r2SCAN+rVV10 predicts that monoclinic ZnAuBa₂N (P2₁/m, monoclinic) has an elastic modulus c11 of 44.9 GPa, an elastic modulus c12 of 38.6 GPa, an elastic modulus c13 of 16.8 GPa, an elastic modulus c22 of 71.5 GPa, an elastic modulus c23 of 23.2 GPa and an elastic modulus c33 of 29.0 GPa.
r²SCAN predicts that Ba7Zr(BO3)6 (R-3) (at 300 K) has a lattice thermal conductivity along the a axis within a single 100 nm grain of 0.85 W m⁻¹ K⁻¹, an intragrain lattice thermal conductivity along b for a grain size of 100 nm of 0.85 W m⁻¹ K⁻¹ and a phonon thermal conductivity in the c direction inside one 100 nm grain of 1.0 W m⁻¹ K⁻¹.
r2SCAN+rVV10 predicts that monoclinic U₃Tl₂Te₆ (C2/m, monoclinic) has a net spin moment of 0.00 Bohr magnetons per atom.
Boltzmann equation in PET-MAD, on a structure that the potential relaxed and DFT didn't predicts that tetragonal SnSe₂ (I4̄2d, tetragonal) (temperature: 300) has a relative weight of the Wigner coherence term in κ_lat at 300 K (BTE with an ML interatomic potential) of 3.00 %, a Γ_4ph/Γ_total of heat-carrying modes (300 K, BTE, ML potential) of 16.0 %, a phonon mean free path at 50% cumulative lattice thermal conductivity at 300 K (BTE, machine-learning potential) of 18.8 nm, a lattice contribution to the a-axis thermal conductivity at 300 K (MLFF + BTE) of 1.38 W m⁻¹ K⁻¹, a κ_lat along the b axis at 300 K from the phonon Boltzmann equation with a machine-learned potential of 1.38 W m⁻¹ K⁻¹ and a κ_L along c at 300 K (MLIP-BTE) of 2.35 W m⁻¹ K⁻¹. When SnSe2 (P-3m1) is measured, the thermal conductivity is 6.9 W/(m K) (single crystal, in the basal plane, 300 K, laser flash) and the thermal conductivity is 0.9 W/(m K) (single crystal, along c, 300 K, laser flash).
r²SCAN gives RbCrOsO6 (P312) a hole eff. mass (ab plane) of 2.0 m_0.
r²SCAN gives hexagonal Lu₂CTe (P6₃/mmc, hexagonal) a CIELAB lightness of 67, a CIELAB a* (+ red, − green) of -3, a b* value of 3 and a colour coordinate C* (CIELAB) of 4.
MACE-MPA-0 (machine-learned potential) predicts that monoclinic Ge₃Si₆C (Cm, monoclinic) (+3% axial strain along [001] at fixed cross-section) has a frequency of the lowest Γ-point optical mode (negative values denote imaginary frequencies) of 97.23 cm⁻¹.
r²SCAN predicts that trigonal Tc₃Ba₆O₁₄ (P3, trigonal) has a net spin moment of 0.22 Bohr magnetons per atom.
r2SCAN+U predicts that melilite-type V₂CoK₂O₇ has an E_VBM − E_VBM(opposite spin) of 0.32 eV and an absolute difference between majority- and minority-spin CBM energies of 0.07 eV.
HLE17 gives trigonal GaBP₂ (P3m1, trigonal) an electron effective mass of 0.34 m_0.
DD-RSH-CAM gives S on As's site in anorpiment (As2S3) (P-1) (site 2i at 0.19 0.83 0.16) (remark: further charges may be stable) a trap level E_t − E_v (+1/-1) of 1.34 eV and a trap depth E_c − E_t (+1/-1) of 1.70 eV.
r2SCAN with hybrid band edges gives the 4H-SiC–amorphous Si₀.₉La₀.₁O₁.₁₉N₀.₅₁ interface (remark: a learned potential made the glass) a hole tunneling barrier of 1.147 eV.